DFT results

tetragonal double perovskite strontium iron niobate; r²SCAN+U; net magnetic moment μ 0.00 μB/atom
Ti3Mo2 (space group I4/mmm); r2SCAN; net magnetic moment μ 0.12 μB/atom
MnFeSe2 (space group P-4m2), uniaxial strain ε = +3% along [001]; LDA; net magnetic moment μ 0.81 μB/atom
MgMnTeO6 (space group P312); PBEsol (remark: not the ground state); net magnetic moment μ 0.33 μB/atom
ScMg4 (space group I4/m); r2SCAN; net magnetic moment μ 0.08 μB/atom
CdBe31Te32 (space group P-43m); HSE06; net magnetic moment μ 0.00 μB/atom
Cs3MnO4 (space group I-42m); HSE06; net magnetic moment μ 0.25 μB/atom
tavorite LiV(PO4)(OH); r²SCAN+U+rVV10; net magnetic moment μ 0.22 μB/atom
C14H14Br2NbO4 (space group C2/c); r²SCAN+rVV10; net magnetic moment μ 0.00 μB/atom
Sr2Li2CoO2S2 (space group I4/mmm), uniaxial strain ε = +0.75% along [001]; r2SCAN; net magnetic moment μ 0.26 μB/atom
MnAu3Al (space group Cmcm); r2SCAN; net magnetic moment μ 0.00 μB/atom
CrGeO4 (space group P-421m); vdW-DF-cx; net magnetic moment μ 0.33 μB/atom
MnFeNiGa (space group F-43m), at 5 GPa; HSE06 (remark: doubtful: the run may have ended in a false, metastable or unconverged electronic or spin state); net magnetic moment μ 1.74 μB/atom [lab value: MnFeNiGa (F-43m) at ambient pressure: saturation moment per atom = 0.8625 μB (5 K, SQUID magnetometry)]
ScSb7(PO4)8 (space group Cm); rev-vdW-DF2; net magnetic moment μ 0.00 μB/atom
Co2MnGe (space group Fm-3m); BEEF-vdW; net magnetic moment μ 1.25 μB/atom [lab value: saturation moment per atom = 1.267 μB (5 K, SQUID magnetometry)]
MnPtCu2 (space group P4/mmm), at 7.5 GPa; HSE06; net magnetic moment μ 1.18 μB/atom